Computed values

Li₂V(CO₃)(PO₄) in P2₁; hybrid DFT (HSE06); theoretical smallest valence-to-conduction band separation at the same k-point 3.50 eV
NaNiF3 in Pnma; hybrid DFT (HSE06); theoretical smallest valence-to-conduction band separation at the same k-point 6.27 eV
scheelite-type potassium periodate; hybrid DFT (HSE06); theoretical smallest valence-to-conduction band separation at the same k-point 4.61 eV; mass density 3.55 g cm⁻³; E_hull (compound itself excluded from the hull) 95 meV atom⁻¹ [observed: density = 3.618 g/cm³ (tetragonal, 288 K)]
Cd₂ZnS₃ (cadmium zinc sulfide) in Cmc2₁; hybrid DFT (HSE06); theoretical smallest valence-to-conduction band separation at the same k-point 2.54 eV
RbK₂TaTe₄ (rubidium potassium tantalum telluride) in I4̄2m; hybrid DFT (HSE06); theoretical smallest valence-to-conduction band separation at the same k-point 1.86 eV; theoretical E_g^SOC 1.71 eV; theoretical direct band gap with SOC 1.71 eV
patronite vanadium tetrasulfide in C2/c; hybrid DFT (HSE06); theoretical smallest valence-to-conduction band separation at the same k-point 2.63 eV [observed: band gap = 1.0 eV (approximate)]
MgGeN₂ (magnesium germanium nitride) in Cm; hybrid DFT (HSE06); theoretical smallest valence-to-conduction band separation at the same k-point 2.79 eV; theoretical E_g^SOC 2.76 eV [observed: MgGeN2 (Pna21): band gap = 4.28 eV (film, optical transmittance)]
ZnScInTe3 in Cmcm; r²SCAN+rVV10; theoretical smallest valence-to-conduction band separation at the same k-point 0.95 eV; theoretical E_g^SOC 0.70 eV
RbU(BO₃)₂ in R3̄; r²SCAN+U; theoretical smallest valence-to-conduction band separation at the same k-point 2.63 eV; theoretical E_g^SOC 2.41 eV
PtS₂ (platinum(IV) sulfide) in R3̄m; hybrid DFT (HSE06); theoretical smallest valence-to-conduction band separation at the same k-point 1.82 eV; theoretical E_g^SOC 1.56 eV; theoretical direct band gap with SOC 1.88 eV [observed: PtS2 (P-3m1): band gap = 0.95 eV]
Na₆AgF₁₂ (sodium silver fluoride) in R3̄; hybrid DFT (HSE06); theoretical smallest valence-to-conduction band separation at the same k-point 3.17 eV
RbClO₄ (rubidium perchlorate) in Pnma; hybrid DFT (HSE06); theoretical smallest valence-to-conduction band separation at the same k-point 7.88 eV; theoretical E_g^SOC 7.86 eV